DFT results

Calculations on Ba$_{2}$Rh$_{3}$IrSb$_{4}$ (P-4m2) with r2SCAN meta-GGA yield a volume of 23.2 Å³ per atom.

With r2SCAN meta-GGA, we obtain for IrIn$_{2}$BiO$_{8}$ (Cmmm) (remark: not the ground state) a volume of 12.7 Å³ per atom.

Calculations on ordered HfSi$_{0.5}$Ge$_{0.5}$O$_{4}$ (I-4m2) with TPSS yield a volume of 11.4 Å³ per atom.

With r2SCAN meta-GGA, we obtain for Hf$_{3}$Zr$_{2}$MnGaSb$_{2}$ (Amm2) (no spin) a volume of 20.9 Å³ per atom.

With r2SCAN+rVV10, we obtain for Ga$_{2}$Te$_{2}$S (Cc) a volume of 27.3 Å³ per atom.

Calculations on Ti3C2N (P-3m1) with r2SCAN meta-GGA yield a volume of 9.9 Å³ per atom.

Calculations on RuPd4Al5 (P4/mmm) with r2SCAN meta-GGA yield a volume of 14.0 Å³ per atom.

Calculations on ZrCo$_{6}$Si$_{4}$ (P-6m2) with r2SCAN meta-GGA yield a volume of 11.7 Å³ per atom.

When KYP4O12 (P21) is measured, the volume is 13.05 Å³/atom (298 K, diffraction). Calculations on potassium yttrium polyphosphate (KYP$_{4}$O$_{12}$) (P2$_{1}$) with r2SCAN meta-GGA yield a volume of 13.1 Å³ per atom.

Calculations on Cd$_{3}$Hg$_{2}$ZnTe$_{6}$ (P3m1) with DFT (PBEsol) yield a volume of 33.1 Å³ per atom.

Calculations on PbSi$_{2}$CGe$_{2}$ (P3m1) with r2SCAN+rVV10 yield a volume of 20.2 Å³ per atom.

With r2SCAN+rVV10, we obtain for Ta$_{4}$MoSe$_{10}$ (P-3m1) a volume of 21.9 Å³ per atom.

Experiment gives C10H8BrN3O2 (P21/m) a volume of 11.20 Å³/atom (250 K, diffraction). Calculations on C$_{10}$H$_{8}$BrN$_{3}$O$_{2}$ (P2$_{1}$/m) with r2SCAN+D3(BJ) yield a volume of 10.6 Å³ per atom.

Calculations on ordered ZnSe$_{0.25}$S$_{0.5}$Te$_{0.25}$ (Cm) with N12 yield a volume of 22.2 Å³ per atom.

Calculations on CsLiSnCl$_{4}$ (P2$_{1}$/m) with r2SCAN+rVV10 yield a volume of 28.3 Å³ per atom.

With SOGGA11, we obtain for ScBiSe (I4/mmm) a volume of 24.8 Å³ per atom.

With r2SCAN meta-GGA, we obtain for ScAl$_{3}$O$_{6}$ (Pbca) a volume of 10.6 Å³ per atom.

With r2SCAN meta-GGA, we obtain for KFeZrS$_{3}$ (Cmcm) a volume of 21.9 Å³ per atom.

Calculations on KLi$_{2}$AsO$_{4}$ (I-42m) with r2SCAN meta-GGA yield a volume of 12.4 Å³ per atom.

With r2SCAN+U, we obtain for BaEuFe2O5 (P4/mmm) a volume of 13.2 Å³ per atom.

In experiments on SnS (Pnma), the volume is 24.19 Å³/atom (diffraction). With r2SCAN+rVV10, we obtain for cubic π-tin(II) sulfide a volume of 25.1 Å³ per atom.

Calculations on In$_{3}$Ga$_{12}$Sn (P4/mmm) with r2SCAN meta-GGA yield a volume of 20.5 Å³ per atom.

Calculations on Ni$_{8}$Al$_{2}$P (Immm) (-1.2% uniaxial strain along [100]) with DFT (PBEsol) yield a volume of 11.1 Å³ per atom.

With r2SCAN meta-GGA, we obtain for ZrNb$_{2}$C$_{3}$ (C2/m) a volume of 11.8 Å³ per atom.

Calculations on Hg$_{2}$PdNpO$_{6}$ (C2/m) with r2SCAN meta-GGA yield a volume of 13.9 Å³ per atom.

Experimentally, AgInSe2 (I-42d) has a volume of 27.00 Å³/atom (diffraction). Calculations on chalcopyrite silver indium diselenide (I-42d) with PET-MAD-S 1.6 (machine-learned potential) yield a volume of 28.0 Å³ per atom.

Calculations on MnPd$_{8}$Al$_{2}$ (C2/m) with r2SCAN meta-GGA yield a volume of 14.7 Å³ per atom.

With r2SCAN meta-GGA, we obtain for LaFe$_{12}$B$_{6}$ (R-3m) a volume of 10.7 Å³ per atom.

With r2SCAN meta-GGA, we obtain for W2CrFe3 (R-3m) a volume of 12.6 Å³ per atom.

With r2SCAN+rVV10, we obtain for Ce$_2$KNaSe$_4$ (P2/m) a volume of 29.5 Å³ per atom.

As measured, CoFe (Pm-3m) has a volume of 11.66 Å³/atom (diffraction). Calculations on CoFe (R-3m) with MEAM (force field) yield a volume of 11.6 Å³ per atom.

With DFT (PBEsol), we obtain for Ba$_{3}$Ga$_{4}$O$_{9}$ (R-3m) a volume of 12.6 Å³ per atom.